According to r²SCAN+rVV10, Cs2BaCdBr6 (P21/c) has an average volume per atom of 38.5 Å3/atom.
According to r²SCAN, Lu$_6$SeO$_{12}$ (R$\bar{3}$) has an average volume per atom of 12.4 Å3/atom.
According to r²SCAN, Al$_4$CuRhY$_2$ (Amm2) has an average volume per atom of 18.5 Å3/atom.
At the r²SCAN level, GaVMn$_2$ (Fm$\bar{3}$m) shows an electron occupation of the 4p subshell per gallium atom of 3.0 and a centre of gravity of the occupied Ga 4p states with respect to the Fermi energy of -3.37 eV.
At the r²SCAN level, the (010) facet of NiCaGe$_2$ (Cmcm) (Ge termination above Ca) shows an azimuthally averaged tensile surface stress of -1.9 N/m.
At the r²SCAN level, lithium peroxide (Li$_2$O$_2$) (Pnma) shows a modulus of rigidity (G) of 49.4 GPa, a Young's modulus E of 123 GPa, a negative ratio of transverse to axial strain of 0.25, a crystal density of 2.37 g/cc, a bulk modulus of 81.7 GPa and a universal anisotropy of 2.5. When Li2O2 (P63/mmc) is measured, the density is 2.31 g/cm³ and the bulk modulus is 94.77 GPa (powder, synchrotron XRD in a diamond anvil cell to 57 GPa).
According to r²SCAN, GaAuS$_2$ (R$\bar{3}$m) (at T = 300 K) has a third-order force as a percentage of the second-order force for classical thermal displacements of 17, a percent of heat-carrying phonon scattering due to four-phonon processes of 16 and a percentage contribution of tunneling to thermal conductivity of 2.
At the r²SCAN level, Ga$_2$Mn (P4/mmm) shows a largest site-resolved magnetic moment of 2.52 Bohr magnetons and an E(lowest non-FM order) − E(FM) of -28 meV per magnetic atom.
According to r²SCAN, NdB2C2 (P4/mbm) has a shortest B–C bond length of 1.53 Å and a shortest Nd–C bond length of 2.78 Å.
According to r²SCAN+U and HSE06, TiFe$_2$Ba$_3$O$_9$ (P6$_3$mc) has an electronic dielectric constant of 6.23, an ionic dielectric constant ε$_{ion}$ of 24.6, an index of refraction of 2.50, a birefringence Δn of 0.058, a normal-incidence reflectance below the band gap of 0.183 and an α$_{el}$ of 29.7 Å³ per formula unit.
At the r²SCAN level, Cu$_4$Pt$_{15}$Pd (P4/mmm) shows a Pd 4d contribution to N(E$_F$) in states per eV per Pd atom of 0.88, a Pt 5d contribution to N(E$_F$) in states per eV per Pt atom of 0.86 and a Cu 3d contribution to N(E$_F$) in states per eV per Cu atom of 0.27.
According to r²SCAN+U, V$_2$Sc$_2$O$_7$ (P$\bar{1}$) has a largest phonon frequency in the Brillouin zone of 852 cm^-1, a maximum ω$_{LO}$(Γ) of 836 cm^-1, an average phonon frequency of 378 cm^-1, a Debye temperature Θ$_D$ based on the mean phonon frequency ⟨ω⟩ of 725 K, a largest phonon band gap of 0 cm^-1 and a ZPE of 70.3 meV atom⁻¹.
According to r²SCAN+rVV10, HgUBr3 (R-3) has an electron eff. mass (ab plane) of 13 mₑ and an effective electron mass in the c direction of 9.6 mₑ.
At the r²SCAN level, Ga$_2$Pt$_2$Ca (P4/nmm) shows a σ$_{abs}$/V for a small spherical nanoparticle in water at λ = 400–700 nm of 26 μm²/μm³ and a σ$_{abs}$/V for a small spherical nanoparticle in water at λ = 700–1350 nm of 4.3 μm²/μm³.
At the MS2 level, BiCd$_2$SbO$_6$ (R$\bar{3}$) (remark: doubtful: it includes the strain energy of another functional's geometry) shows a formation energy of -1.36 eV atom⁻¹.
At the DFT-LDA level, ordered RuSi$_{0.5}$Ge$_{0.5}$ (Fm$\bar{3}$m) (1/1 superlattice) shows a density of states N(E) averaged over approximately E$_F$ ± 0.4 eV of 0.189 states/eV per atom, a G$_{Hill}$ of 102.4 GPa, a Young's modulus (Voigt–Reuss–Hill average) of 272.9 GPa, a Poisson's ratio ν$_H$ in the Hill approximation of 0.333, a longitudinal wave velocity of the polycrystalline aggregate of 6.417 km/s and a transverse wave speed c$_T$ in a polycrystalline solid of 3.213 km/s.
According to r²SCAN, FeAgP (P4/nmm) (1.5 GPa) has a density of states N(E) averaged over approximately E$_F$ ± 0.2 eV of 0.272 states/eV per atom.
At the r²SCAN level, the (110) facet of PZO (PbZrO$_3$) (Pbam) shows a surface formation energy of 0.99 J/m2.
According to HSE, the I$\bar{4}$2d cadmium tin phosphide (100)/I$\bar{4}$2d magnesium germanium phosphide (001) interface (remark: not checked against measurements) has a valence band discontinuity ΔE$_v$ (positive if higher in the film) of 0.27 eV and a conduction band discontinuity ΔE$_c$ (positive if higher in the film) of -0.61 eV.
At the GGA-PBEsol level, ordered PdNiSn$_{0.5}$Ge$_{0.5}$ (C2/m) shows a formation energy of -0.40 eV atom⁻¹.
At the PBE0 level, Ta on Hf's site next to a vacancy of Zr in HfZrO4 (Pc) (an ordered alloy) (remark: Ta_Hf–v_Zr can rearrange into a lower defect) shows a (-/3-) transition level above the valence band of 2.19 eV and a (3-/4-) transition level above the valence band of 5.66 eV.
At the r²SCAN level, Mg3PdZn2 (P4/mmm) shows a bulk modulus of 70 GPa.
According to r²SCAN with HSE06 band edges, N replacing O in Zn$_4$O$_9$As$_2$ (P2$_1$/c) (at (0.28, 0.18, 0.15) on a 4e lattice site) has a zero-phonon line for electron capture in charge state 0 of 2.33 eV, an E$_{rel}$ (e⁻ capture at q = 0) of 1.08 eV, a mean energy of the phonons coupled to electron capture by a center of charge 0 of 56 meV, a Huang–Rhys factor S (lower bound, electron capture, q = 0) of 19.2, a classical electron capture barrier for charge state 0 of 0.36 eV and an emission peak energy for radiative electron capture in charge state 0 of 1.25 eV.
At the GGA-PBEsol level, ordered Al$_{0.5}$In$_{0.5}$P$_{0.5}$Sb$_{0.5}$ (Cm) (remark: doubtful) shows a mean high-frequency relative permittivity of 12.54 and an isotropically averaged refractive index n(λ → ∞) of 3.541.